Computed values

Crystal & Symmetry & Case & Theory & Volume [A^3/atom] & lab value \\
\hline
Cs$_{2}$NaMo$_{3}$O$_{9}$F$_{3}$ & R3 & - & r²SCAN+rVV10 & 16.1 & - \\
NaSrMgBiTe & P4/nmm & - & vdW-DF3-opt2 & 31.7 & - \\
intermetallic Ba$_{2}$MgBi$_{2}$ & Cmc2$_{1}$ & - & r²SCAN & 40.6 & - \\
intermetallic Ba$_{2}$ZnGa & Imm2 & - & GGA-PBEsol & 29.8 & - \\
antifluorite Na$_{2}$Se & - & - & WC & 26.3 & volume 26.31 Å³/atom (diffraction) \\
half-Heusler YNiBi & F$\bar{4}$3m & (001)-plane biaxial strain: +2% & PET-OMat-S+D3(BJ) (machine-learned potential) & 22.6 & - \\
ZnSc$_{2}$S$_{4}$ thiospinel & - & - & r²SCAN & 20.7 & - \\
InGeAsS & P3m1 & - & r²SCAN+rVV10 & 25.2 & - \\
intermetallic Au$_{3}$Zn$_{2}$Al & Cmmm & - & GGA-PBEsol & 15.5 & - \\
intermetallic Zr$_{8}$Cu$_{2}$FeNi & P422 & - & SevenNet-l3i5 (machine-learned potential) & 19.0 & - \\
uranium copper arsenide UCu$_{2}$As$_{2}$ & P$\bar{3}$m1 & - & MACE-MPA-0 (machine-learned potential) & 18.9 & - \\
RbInI2 & Pnma & - & HSE06+D3 & 41.8 & - \\
lanthanum palladium sulfide La$_{2}$Pd$_{2}$S$_{5}$ & Amm2 & - & r²SCAN+rVV10 & 22.2 & - \\
CdB$_{2}$SiO$_{6}$ & R$\bar{3}$ & - & HSE & 9.1 & - \\
CrTiSi$_{2}$C$_{4}$ & P3m1 & - & GGA-PBEsol & 11.0 & - \\
MnPt9Au2 & P4/mmm & -1.5% biaxial strain in the (100) plane & GGA-PBEsol & 15.0 & - \\
magnesite (MgCO3) & R-3c & - & HSE & 9.3 & volume 9.31 Å³/atom (297 K, diffraction) \\
intermetallic YPd$_{6}$Al & P4/mmm & - & r²SCAN & 15.9 & - \\
HfSnS2Te2 & P-3m1 & - & optB88-vdW & 26.7 & - \\
MgZn2SSe2 & Cmc21 & - & PET-MAD-S 1.6 (machine-learned potential) & 22.8 & - \\
SiAs & P6$_{3}$/mmc & - & r²SCAN & 23.9 & - \\
WFeNi6 & P4/mmm & at 2.5 GPa & GGA-PBEsol & 11.0 & - \\
C12H12N2O2 & P-1 & at 3 GPa & HSE06+D3 & 7.9 & - \\
B19 VPt & Pmma & +4.5% [001] uniaxial strain & r²SCAN & 14.3 & unstrained VPt (P4/mmm): volume 14.08 Å³/atom (diffraction) \\
intermetallic Ti$_{3}$Ru$_{5}$Al$_{4}$ & Pmm2 & - & MACE-MPA-0 (machine-learned potential) & 14.3 & - \\
Cd3Hg2Se4Te & Imm2 & - & HSE & 30.4 & - \\
intermetallic VCo$_{3}$Ni$_{4}$ & I4/mmm & - & r²SCAN & 10.8 & - \\
Ag$_{2}$ZnSiSe$_{2}$S$_{2}$ & Pc & - & GGA-PBEsol & 21.7 & - \\
Pb$_{2}$MgZn$_{7}$Sn$_{2}$O$_{8}$ & Cm & - & r²SCAN & 16.0 & - \\
Cs$_{2}$SnCl$_{3}$Br & I4mm & - & WC & 36.9 & - \\
Ba8NiAu2Zn & P2/m & - & r²SCAN & 48.4 & - \\
NaYO2 & I41/amd & - & GGA-PBEsol & 13.4 & NaYO2 (C2/c): volume 13.62 Å³/atom (diffraction) \\